Within r2SCAN, Mg1 O6 Pb2 Te1 [R3, no. 146] is found to have a crystal density of 8.62 g/cm3, a formation energy with respect to competing phases of 0 meV atom⁻¹ and a cohesion energy of 4.28 eV atom⁻¹.
Ca1 Cd1 Mn2 O6 [Pmn21, no. 31] was studied in r2SCAN, where its maximum local magnetic moment equals 2.43 μ_B, its magnetization equals 0.00 T and its lowest energy among non-FM spin configurations, referenced to FM equals -27 meV per magnetic atom.
Ba3 Bi4 O12 Rb1 [Im-3m, no. 229] was studied in r2SCAN, for the best-conducting or the mean polarisation, where its energy ħω_pl of the lowest plasma resonance (highest-conductivity or mean polarisation) equals 1.84 eV.
Within PBEsol, wurtzite CdSe [P63mc] is found to have a cell parameter a of 4.307 Å, a c of 7.030 Å, a crystal density of 5.627 g/cm3 and a ⟨dNN⟩ of 2.636 Å. Experiment gives CdSe (P63mc) a = 6.05 Å and a density of 5.66 g/cm³ (cadmoselite, wurtzite type, X-ray density).
Cs1 Fe1 Mg1 Te3 [Cmcm, no. 63] was studied in r2SCAN, where its maximum local magnetic moment equals 3.51 μ_B, its magnetization equals 0.00 T and its lowest energy among non-FM spin configurations, referenced to FM equals -222 meV per magnetic atom.
Na1 O6 Os1 Pr2 [P21/c, no. 14] was studied in r2SCAN, where its crystal density equals 7.43 g/cm3 and its formation energy with respect to competing phases equals -37 meV atom⁻¹.
Ac2 Cs1 Cu1 Se3 Te1 [Cmcm, no. 63] was studied in r2SCAN, where its cell volume per atom equals 35 Å³ per atom.
Within r2SCAN+rVV10, orthorhombic CsSrCl3 [Pnma, no. 62] is found to have a theoretical bandgap energy of 6.0 eV.
Ni1 O2 [Pnnm, no. 58] was studied in r2SCAN, where its cell volume per atom equals 9 Å³ per atom.
Within LDA, TiTaAl2 [P4/mmm] (remark: doubtful) is found to have an average Fermi velocity of 3.927 10⁵ m/s.
Cd5 Sn1 [R32, no. 155] was studied in PBEsol, where its average DOS within approximately ±0.4 eV of the Fermi level equals 0.374 states/eV per atom.
Al1 Cd2 Sb1 Se2 [Imm2, no. 44] was studied in HSE06, where its net spin moment equals 0.0 μB/atom.
Be2 H7 O7 P3 [C2, no. 5] was studied in PBE, where its crystal density equals 1.26 g/cm3 and its cohesion energy equals 4.30 eV atom⁻¹.
Fr2GeRnF6 [I4/mmm] (compare: mixture) was studied in LDA, where its DFT-LDA atomic volume equals 21.59 Å³ per atom and its E_f (LDA) equals -2.641 eV atom⁻¹.
Within HSE06, the (010) surface of NaAgCo2O4 [C2/m] (5.7 Å film) (remark: doubtful: the step to a band edge, which was taken from another method's bands, may not hold here) is found to have a valence band maximum below the vacuum level of 5.2 eV.
Within r2SCAN, tetragonal CsAuI3 perovskite [I4/mmm] is found to have an electronic contribution to the dielectric constant from r2SCAN of 11.46.
Cl1 O5 Re1 Tc1 [P4/nmm, no. 129] was studied in r2SCAN+rVV10, where its crystal density equals 5.43 g/cm3, its formation energy with respect to competing phases equals 69 meV atom⁻¹, its cohesion energy equals 5.29 eV atom⁻¹ and its density of states at the Fermi level equals 0.23 per eV per atom.
Al2 As1 Ga1 Sb2 [Cm, no. 8] was studied in HSE06@PBE, where its theoretical Eg^dir equals 1.546 eV.
Ba1 F6 Re1 [R-3, no. 148] was studied in r2SCAN, where its crystal density equals 6.29 g/cm3, its formation energy with respect to competing phases equals -95 meV atom⁻¹ and its cohesion energy equals 4.98 eV atom⁻¹.
Within r2SCAN, Mg1 N2 Ti1 [I41/amd, no. 141] (without spin polarization) is found to have a theoretical bandgap energy of 0.1 eV.
EuTcB4 [Cmmm] was studied in r2SCAN, where its modulus of rigidity (G) equals 183 GPa and its Young's modulus (Y) equals 420 GPa.
Lu2(CN2)Br4 [C2/m] was studied in r2SCAN+D4, where its net spin moment equals 0.0 μB/atom.
Bi1 K1 O2 [R-3m, no. 166] was studied in PET-MAD-S 1.6 (machine-learned potential), where its lowest q = 0 optical phonon frequency ν_opt (minus sign if imaginary) equals -67.54 cm⁻¹.
tetragonal CaC2 (at p = 20 GPa) was studied in PBEsol, where its elastic stiffness coefficient c11 equals 202.7 GPa, its elastic stiffness coefficient c12 equals 126.1 GPa, its elastic stiffness coefficient c13 equals 27.48 GPa, its elastic stiffness coefficient c33 equals 476.2 GPa and its elastic stiffness coefficient c44 equals -6.09 GPa.
Bi1 Cs1 F4 [P21, no. 4] was studied in HSE06 with spin-orbit coupling, where its HSE06+SOC band gap equals 5.48 eV, its VBM spin splitting (HSE06) equals 22 meV, its conduction-band-edge spin splitting calculated with HSE06 equals 69 meV, its HSE06 Rashba coefficient αR at the CBM equals 0.35 eV Å, its valley splitting at the valence band maximum (HSE06) equals 22 meV and its HSE06 lowest direct band gap minus fundamental band gap, both including spin–orbit coupling equals 0.05 eV.
Ti2CCl2 [R-3m] was studied in r2SCAN+rVV10, where its net spin moment equals 0.0 μB/atom.
LaCoO3 [P63mc] was studied in PBE, where its net spin moment equals 0.0 μB/atom. Experiment gives LaCoO3 (perovskite, pseudocubic) a saturation moment per atom of 0.7 μB (10 K, per Co, at 25 kOe in plane; epitaxial film, tensile-strained on SrTiO3/Si(100), SQUID magnetometry).
Within PBEsol, 2H-SiC (-1.5% (0001) biaxial strain) is found to have a lowest q = 0 optical phonon frequency ν_opt (minus sign if imaginary) of 252.6 cm⁻¹, a mean clamped-ion dielectric constant of 7.059, a directionally averaged long-wavelength refractive index of 2.657 and an optical birefringence (extraordinary minus ordinary) of 0.092. Measurements on unstrained SiC (2H, P63mc) find an electronic permittivity of 6.51 (in the basal plane) and a refractive index of 2.6686 (at 500 nm). Measurements on unstrained SiC (6-layer polytype, P63mc) find a size of the birefringence of 0.043 (at 589 nm, Thibault's sodium-light value).
Within r2SCAN+rVV10, Mg1 Ru1 Sn4 [I4/mcm, no. 140] is found to have a net spin moment of 0.0 μB/atom.
A sheet of WMo2S6 [Cm] (1 layer) was studied in PBE+D3(BJ), where its cleavage energy Ecl equals 0.5 J m-2.
Within r2SCAN, Pt(BF4)F [P4/n] is found to have a maximum local magnetic moment of 1.21 μ_B, a magnetization of 0.00 T and a lowest energy among non-FM spin configurations, referenced to FM of -93 meV per magnetic atom.
Within PBE, Bi1 O4 Rb3 [P-421c, no. 114] is found to have an enthalpy of formation of -1.2 eV atom⁻¹.